Cu$_3$AsSe$_3$S in Cm was studied in HSE06 + SOC, where its number density of carriers of each sign without doping at 300 K equals 1.1e+19 per cm³, its number density of carriers of each sign without doping at 600 K equals 3.2e+19 per cm³ and its number density of carriers of each sign without doping at 900 K equals 7e+19 per cm³.
BaP2TeO8 in C2/m was studied in r2SCAN, where its mean atomic volume equals 15.0 A^3/atom.
Experimentally, CuGeO3 (Pmma) has a volume of 11.98 Å³/atom (diffraction). Within r²SCAN+U+rVV10, CuGeO$_3$ in C2/m is found to have a mean atomic volume of 12.3 A^3/atom.
AgHgSI in Pmma was studied in r²SCAN+rVV10, where its ΔH$_f$ equals -0.27 eV/atom.
Within HSE06, Ba$_2$La$_3$Cu$_2$CmO$_{10}$ in Amm2 is found to have a theoretical direct band gap of 3.92 eV and a theoretical band gap with SOC of 3.44 eV.
a fcc Al(111) contact to orthorhombic Gd$_3$NbO$_7$(010) was studied in r²SCAN+rVV10 with HSE06 band edges (remark: this method failed a lab check: a barrier's change between two metals on one substrate; 4f levels left out), where its electron injection barrier equals 0.772 eV and its hole injection barrier equals 3.49 eV.
In2ZrF6 in C2/m was studied in PET-MAD-S 1.6 (machine-learned potential), where its wavenumber of the lowest-lying optical phonon at the Brillouin zone centre (negative if imaginary) equals 35.81 cm⁻¹.
chalcopyrite ZnGeAs2 in I-42d was studied in HSE06 with spin-orbit coupling where it matters, at 300 K, where its HSE06 electron DOS mass equals 0.06 m₀.
Titanium substituting for niobium in NbO(AsO$_4$) in P4/n was studied in r²SCAN with HSE06 band edges (remark: further charges may be stable), where its zero-phonon line for electron capture in charge state 0 equals 3.35 eV, its lattice relaxation energy for electron capture by the 0 charge state equals 1.56 eV, its mean phonon energy ħω for electron capture at q = 0 equals 61 meV, its Huang–Rhys factor (lower bound) for electron capture in the 0 charge state equals 25.5, its configuration-coordinate crossing-point barrier for electron capture by the 0 charge state equals 0.52 eV and its E$_{em}$ (radiative e⁻ capture, initial charge 0) equals 1.79 eV.
Within r²SCAN+U, TiVO$_4$ in Amm2 is found to have a ρ$_{calc}$ of 4.41 g cm⁻³ and an energy relative to competing phases of 20 meV per atom.
VCrGaC in P63mc was studied in r2SCAN, where its theoretical bandgap equals 0.00 eV.
Within HSE06, Mg4CuZn in I422 is found to have a wavenumber of the lowest-lying optical phonon at the Brillouin zone centre (negative if imaginary) of 116.7 cm⁻¹.
Y$_6$C$_3$Se$_2$S in C2/m (external pressure of 1.5 GPa) was studied in r2SCAN, where its longest S bond length in the first coordination shell equals 2.858 Å and its volumetric change equals -1.365 %.
TbBr$_3$ in P6$_3$/mmc was studied in HSE06 (remark: 4f levels left out), where its theoretical bandgap equals 3.64 eV.
Within HSE06 + SOC, electrons in BaSrInNbO$_6$ in F$\bar{4}$3m is found to have a (S²σ/τ)_max at T = 300 K of 31 ×10¹⁰ W/(m K² s), a (S²σ/τ)_max at T = 600 K of 44 ×10¹⁰ W/(m K² s) and a (S²σ/τ)_max at T = 900 K of 48 ×10¹⁰ W/(m K² s).
Within r2SCAN, a neutral vacancy on the silicon sublattice in Ir$_3$Si in I4/mcm (under silicon-rich conditions) is found to have a formation energy without structural relaxation of 4.27 eV and a variation of the total magnetic moment of 0.0 μB.